Computed values

When FeO3Ti (R-3) is measured, the volume is 10.53 Å³/atom (diffraction). Within r²SCAN, FeO3Ti [Amm2] is found to have an average volume per atom of 11.7 Å³ per atom.
CrNi9Ge2 [P4/mmm] was studied in r²SCAN, where its average volume per atom equals 11.0 Å³ per atom.
Within r²SCAN, Ba3Bi4Zn3 [P63mc] is found to have an average volume per atom of 35.2 Å³ per atom.
Ni4P3Ti2 [Amm2] was studied in r2SCAN+rVV10, where its average volume per atom equals 11.8 Å³ per atom.
C2HfSn2Zr3 [P3m1] was studied in r²SCAN, where its average volume per atom equals 17.9 Å³ per atom.
In experiments on NiZr2 (I4/mcm), the volume is 18.32 Å³/atom (diffraction). Within HSE, CuAl2-type NiZr2 is found to have an average volume per atom of 18.3 Å³ per atom.
When N2SZr2 (P63/mmc) is measured, the volume is 14.47 Å³/atom (diffraction). Within HSE, beta-N2SZr2 is found to have an average volume per atom of 14.4 Å³ per atom.
Within r²SCAN, Au2MgMnN2Ni4 [I4/mmm] ((100) biaxial strain, ε = -1%) (remark: not the ground state) is found to have an average volume per atom of 11.6 Å³ per atom.
Within r2SCAN+rVV10, K2Mg2AsP [P4mm] is found to have an average volume per atom of 25.4 Å³ per atom.
Te2Zr3 [I4/mmm] was studied in r2SCAN+rVV10, where its average volume per atom equals 25.6 Å³ per atom.
Within EAM (force field), AgAu [P-6m2] is found to have an average volume per atom of 16.8 Å³ per atom.
Mo5VW2 [I4/mmm] was studied in PET-OMat-S (machine-learned potential), where its average volume per atom equals 15.6 Å³ per atom.
Within r2SCAN+rVV10, CrCuRb2Se4 [Fddd] is found to have an average volume per atom of 28.3 Å³ per atom.
Within PET-OMat-S (machine-learned potential), Al2In3P4Sb [Imm2] is found to have an average volume per atom of 25.8 Å³ per atom.
Within r²SCAN, BaSe12Sr3Zr4 [Pm] is found to have an average volume per atom of 26.6 Å³ per atom.
Au2Li7 [P-3m1] was studied in r²SCAN, where its average volume per atom equals 15.6 Å³ per atom.
BaNaO3Tl [C2/c] was studied in r²SCAN, where its average volume per atom equals 16.3 Å³ per atom.
Cl6Na3Yb [R3] was studied in r2SCAN+rVV10, where its average volume per atom equals 25.0 Å³ per atom.
Within r²SCAN, ZnAlF5·2H2O [Imma] is found to have an average volume per atom of 9.2 Å³ per atom.
Within PET-OMat-S (machine-learned potential), Ti2CoIrGe2 [Pmc21] is found to have an average volume per atom of 14.7 Å³ per atom.
Within GGA-PBEsol, Ti2Si [I4/mcm] is found to have an average volume per atom of 15.1 Å³ per atom.
Ga5InSb6 [R3] ((0001) biaxial strain, ε = -1%) was studied in GGA-PBEsol, where its average volume per atom equals 29.0 Å³ per atom.
Within r²SCAN, Hf2PdZr2 [C2/m] is found to have an average volume per atom of 20.7 Å³ per atom.
Within GGA-PBEsol, Al3Ga2InN6 [P3m1] ((0001) biaxial strain, ε = -2.25%) is found to have an average volume per atom of 11.2 Å³ per atom.